In experiments on HfN (Fm-3m), the plasma energy is 8.09 eV (film, 295 K, Drude-Lorentz fit to published optical spectra). Within r2SCAN, rock-salt HfN is found to have a density of states N(E) averaged over approximately E_F ± 0.2 eV of 0.298 states/eV per atom, an avg. Fermi velocity v_F of 11.14 10⁵ m/s, a Drude plasma energy ħω_p averaged over directions of 9.340 eV and a bulk resistivity × MFP, directional mean of 6.543 10⁻¹⁶ Ω m².
Experimentally, NbN (hexagonal epsilon-NbN, P63/mmc) has a shear modulus of 200.5 GPa (ceramic, 300 K, ultrasonic interferometry). Experimentally, NbN (ε, hexagonal, P63/mmc) has a Young's modulus of 480 GPa. delta′-NbN was studied in PBEsol, where its density of states N(E) averaged over approximately E_F ± 0.2 eV equals 0.202 states/eV per atom, its avg. Fermi velocity v_F equals 4.731 10⁵ m/s, its Voigt–Reuss–Hill shear modulus equals 213.3 GPa, its Hill-averaged Young's modulus equals 530.0 GPa, its elastic stiffness c11 equals 624.1 GPa and its elastic stiffness c12 equals 224.9 GPa.
Within r2SCAN, TiHfCO (space group P4/mmm, No. 123) (on the lattice of TiHfCN) is found to have a density of states N(E) averaged over approximately E_F ± 0.2 eV of 0.393 states/eV per atom and an avg. Fermi velocity v_F of 6.315 10⁵ m/s.
Within r²SCAN+D3(BJ)-ATM, the (010) surface plane of Al2Cu (space group Cmcm, No. 63) (5.8 Å film) is found to have a density of states N(E) averaged over approximately E_F ± 0.2 eV of 0.430 states/eV per atom.
sudburyite (PdSb) (space group P6_3/mmc, No. 194) was studied in PBEsol, where its density of states N(E) averaged over approximately E_F ± 0.2 eV equals 0.439 states/eV per atom, its avg. Fermi velocity v_F equals 8.196 10⁵ m/s, its Drude plasma energy ħω_p averaged over directions equals 6.785 eV, its in-plane Drude plasma frequency equals 6.883 eV, its c-axis Drude plasma frequency equals 6.586 eV and its bulk resistivity × MFP, directional mean equals 9.994 10⁻¹⁶ Ω m².
Within r2SCAN, C54 TiSi2 (space group Fddd, No. 70) is found to have a density of states N(E) averaged over approximately E_F ± 0.2 eV of 0.340 states/eV per atom.
RbLaSn2S6 (space group P4/mmm, No. 123) (on the lattice of RbLaTi2S6) was studied in PBE, where its density of states N(E) averaged over approximately E_F ± 0.2 eV equals 0.162 states/eV per atom.
Within PBE, L12 ScPt3 (space group Pm-3m) is found to have a density of states N(E) averaged over approximately E_F ± 0.2 eV of 0.711 states/eV per atom and an avg. Fermi velocity v_F of 3.782 10⁵ m/s.
In the lab, Ir (Fm-3m) shows a product of resistivity and mean free path of 3.8 10⁻¹⁶ Ω m² (film, 295 K, by Fuchs' model, Fuchs-Sondheimer fit of resistivity against thickness). Ir (+2.25% shear strain between [001] and [110]) was studied in PBE, where its density of states N(E) averaged over approximately E_F ± 0.2 eV equals 0.962 states/eV per atom, its avg. Fermi velocity v_F equals 7.532 10⁵ m/s, its Drude plasma energy ħω_p averaged over directions equals 10.40 eV, its bulk resistivity × MFP, directional mean equals 3.728 10⁻¹⁶ Ω m², its elastic strain energy equals 5.968 meV atom⁻¹ and its shear stress equals 5.891 GPa.
Within PBEsol, VTaCN (space group P-6m2, No. 187) is found to have a density of states N(E) averaged over approximately E_F ± 0.2 eV of 0.518 states/eV per atom, an avg. Fermi velocity v_F of 4.610 10⁵ m/s, a Voigt–Reuss–Hill shear modulus of 104.3 GPa, a Hill-averaged Young's modulus of 278.0 GPa, an elastic stiffness c11 of 395.8 GPa and an elastic stiffness c12 of 294.1 GPa.
InGaNSb (space group R3m, No. 160) was studied in PBE+D3(BJ), where its density of states N(E) averaged over approximately E_F ± 0.2 eV equals 0.205 states/eV per atom.
CaCuO2 (space group P4/mmm) was studied in revPBE, where its density of states N(E) averaged over approximately E_F ± 0.2 eV equals 0.185 states/eV per atom and its avg. Fermi velocity v_F equals 6.485 10⁵ m/s.